{"compound": "Co6In2CN", "space_group": "Fm-3m, cubic", "method": "PBEsol", "V/N [A^3/atom]": 10.9}
{"compound": "D019 Ni3In", "lab value": "band gap = 0 eV (a metal, no gap)", "method": "HSE12s", "calculated bandgap energy [eV]": 0.00}
{"compound": "TaMo2CN2", "space_group": "P3m1", "method": "PET-OMat-S (machine-learned potential)", "remark": "without LO-TO splitting", "highest optical phonon frequency at Γ [cm-1]": 696}
{"compound": "lutetium bismuth oxide Lu2BiO2", "space_group": "I4/mmm, tetragonal", "method": "r2SCAN", "incompressibility [GPa]": 81}
{"compound": "barium manganese germanide BaMn2Ge2", "space_group": "I4/mmm, tetragonal", "system": "(101) surface, Ge termination above Mn", "method": "r2SCAN", "outward relaxation of surface Ge atoms relative to the slab center [angstrom]": -0.12}
{"compound": "B2 HoCd", "system": "(211) surface", "method": "r2SCAN", "E_vac − E_F [eV]": 3.43}
{"compound": "wolframite InNbO4", "method": "a search for hops corrected in HSE06 (with a learned potential, which alone relaxed some or all structures)", "HSE06-calculated migration energy E_m of Cu_i along the easiest route [eV]": 0.416}
{"compound": "rubidium manganese palladium chloride Rb3Mn2PdCl9", "space_group": "P-3m1, trigonal", "method": "r²SCAN+U+rVV10", "Cl 3p orbital occupancy per atom": 5.6, "mean energy of the filled chlorine 3p states measured from the valence band edge [eV]": -2.26}
{"compound": "barium indium nitride Ba3InN", "space_group": "C2/m, monoclinic", "system": "(010) surface", "method": "r2SCAN", "E_vac − E_F [eV]": 2.63}
{"compound": "barium copper manganese telluride BaCuMnTe3", "space_group": "Cmcm, orthorhombic", "method": "r²SCAN+rVV10", "NN Cu–Te separation [angstrom]": 2.59, "NN Mn–Te separation [angstrom]": 2.86, "NN Ba–Te separation [angstrom]": 3.51}
{"compound": "Y5MgAg6", "space_group": "Immm", "method": "r2SCAN", "real permittivity ε′ at 633 nm": -4.0, "imaginary part of the dielectric function at 633 nm": 6.0}
{"compound": "mercury zinc beryllium telluride HgZnBe2Te4", "space_group": "I-4, tetragonal", "system": "(001) surface", "method": "r²SCAN+rVV10", "surface energy γ [J m-2]": 0.57}
{"compound": "M′-SmTaO4", "system": "temperature: 600 K", "method": "r2SCAN", "lattice thermal conductivity [W/m-K]": 3.8, "isotope-pure lattice thermal conductivity (LTC) [W/m-K]": 3.8, "lattice contribution to the thermal conductivity with 100 nm grains [W/m-K]": 3.0, "thermal diffusivity α (lattice only) [mm²/s]": 1.3, "heat capacity at constant volume (C_v) [MJ/(m³ K)]": 2.98, "heat-capacity-weighted mean anharmonic linewidth relative to frequency (%)": 3.9}
{"compound": "Ba5Bi2OSe", "space_group": "P4/mmm, tetragonal", "system": "hole transport", "method": "r²SCAN + SOC", "remark": "The undoped crystal's own electrons and holes change the coefficient by 10 μV/K or more up to 10¹⁸ per cm³ at 600 K and up to 10¹⁹ at 900 K, and the second set's often at heavier doping and lower temperature too. Those values hang on the gap, and on giving electrons and holes the same relaxation time. r2SCAN usually makes a gap too narrow. HSE06 gives these bands a gap of 0.44 eV", "maximum PF/τ at 300 K [×10¹⁰ W/(m K² s)]": 3.3, "maximum PF/τ at 600 K [×10¹⁰ W/(m K² s)]": 6.5, "maximum PF/τ at 900 K [×10¹⁰ W/(m K² s)]": 9.2}
{"compound": "intermetallic YPdAl2", "space_group": "Cmcm, orthorhombic", "method": "r2SCAN", "width of the energy range where the principal components of Re ε differ in sign [eV]": 0.00, "absorptive part ε_2 of the interband dielectric function averaged from 800 to 2500 nm": 27}
{"compound": "Sn2PtS4Se2", "space_group": "C2/m, monoclinic", "system": "biaxially strained by +1% in the (100) plane", "method": "rVV10", "strain energy per atom [meV atom⁻¹]": 0.852, "average in-plane stress (tensile positive) [GPa]": 0.580}